Computed values

According to HSE06 hybrid DFT, IrMgY₂O₆ (space group R3, No. 146) has a computed direct band gap of 1.54 eV.

Experimentally, Cd3P2 (P42/nmc) has a band gap of 0.5 eV (bulk). At the HSE06 hybrid DFT level, Cd₃P₂ (space group R-3, No. 148) shows a computed direct band gap of 0.38 eV.

At the HSE06 hybrid DFT level, gamma-V₂CoO₆ shows a computed direct band gap of 2.85 eV.

According to HSE06 hybrid DFT, RuScCaSrO₆ (space group P2₁, No. 4) has a computed direct band gap of 2.39 eV.

According to HSE06 hybrid DFT, Ba2ZnCoO2Te2 (space group P3m1) has a computed direct band gap of 2.54 eV and a computed electronic band gap Eg with SOC included of 2.51 eV.

At the HSE06 hybrid DFT level, Sn₂NaCl₅ (space group Pnnm, No. 58) shows a computed direct band gap of 3.74 eV, a computed electronic band gap Eg with SOC included of 3.70 eV and a computed minimum direct band gap with spin-orbit coupling of 3.70 eV.

According to r2SCAN meta-GGA, ZnY₂BaS₅ (space group I4/mcm, No. 140) has a computed direct band gap of 1.51 eV.

In experiments on CuSbS2 (Pnma), the smallest direct gap is 1.41 eV (orthorhombic chalcostibite, powder, UV-VIS-NIR diffuse reflectance) and the band gap is 1.5 eV (direct, p-type). At the HSE06 hybrid DFT level, CuSbS₂ (space group Pnma, No. 62) shows a computed direct band gap of 1.52 eV, a computed electronic band gap Eg with SOC included of 1.44 eV and a computed minimum direct band gap with spin-orbit coupling of 1.45 eV.

At the HSE06 hybrid DFT level, CoZn₂Rb₃F₉ (space group P-3m1, No. 164) shows a computed direct band gap of 5.17 eV.

At the HSE06 hybrid DFT level, Sn₃Si₂Te₆ (space group R-3c, No. 167) shows a computed direct band gap of 1.33 eV and a ρ_calc of 5.26 g/cm³.

At the HSE06 hybrid DFT level, CsRbNpF6 (space group P-31c) shows a computed direct band gap of 4.19 eV.

At the HSE06 hybrid DFT level, Au₃TlS₂ (space group Ima2, No. 46) shows a computed direct band gap of 1.57 eV.

At the HSE06 hybrid DFT level, CrZnLa₂O₆ (space group P-1, No. 2) shows a computed direct band gap of 2.51 eV.

According to HSE06 hybrid DFT, AuRuP₂O₈ (space group P-1, No. 2) has a computed direct band gap of 1.99 eV.

According to HSE06 hybrid DFT, In₂Zn₂Se₅ (space group R3m, No. 160) has a computed direct band gap of 0.54 eV, a computed electronic band gap Eg with SOC included of 0.41 eV and a computed minimum direct band gap with spin-orbit coupling of 0.41 eV.

At the HSE06 hybrid DFT level, Mn₃O₆H (space group Cm, No. 8) shows a computed direct band gap of 2.40 eV.

Experiment gives Mg2GeO4 (Fd-3m) a density of 4.389 g/cm³ (spinel, single crystal, 298 K). Experiment gives Mg2GeO4 (spinel, Fd-3m) an optical gap of 5.1 eV (film, spectroscopic ellipsometry). At the HSE06 hybrid DFT level, Mg₂GeO₄ (space group Fd-3m, No. 227) shows a computed direct band gap of 5.25 eV, a ρ_calc of 4.39 g/cm³ and an E_compound − E_competing phases of -14 meV per atom.

As measured, SrTe (Fm-3m) has a smallest direct gap of 3.6 eV (optical spectroscopy). At the HSE06 hybrid DFT level, SrTe (space group P6₃/mmc, No. 194) shows a computed direct band gap of 2.88 eV, a computed electronic band gap Eg with SOC included of 2.30 eV and a computed minimum direct band gap with spin-orbit coupling of 2.57 eV.

According to HSE06 hybrid DFT, MnCa₆O₈ (space group Fm-3m, No. 225) has a computed direct band gap of 3.84 eV.

At the GW (G₀W₀@r2SCAN) level, HgBeTe2 (space group I-42d) shows a computed direct band gap of 2.08 eV, a Z(VBM) of 0.78, a quasiparticle renormalization factor Z at the CBM of 0.79, a computed electronic band gap Eg with SOC included of 1.79 eV and a computed minimum direct band gap with spin-orbit coupling of 1.79 eV.

At the HSE06 hybrid DFT level, Li4CrF7 (space group F-43m) shows a computed direct band gap of 5.68 eV.

At the r2SCAN+D3 level, Mg₁₀Si₃O₁₈H₄ (space group Pnn2, No. 34) shows a computed direct band gap of 6.21 eV.

According to HSE06 hybrid DFT, Co₂PS₃ (space group P2₁, No. 4) has a computed direct band gap of 0.28 eV.

According to HSE06 hybrid DFT, RbK₃S₂O₈ (space group P-3m1, No. 164) has a computed direct band gap of 6.20 eV and a computed electronic band gap Eg with SOC included of 6.19 eV.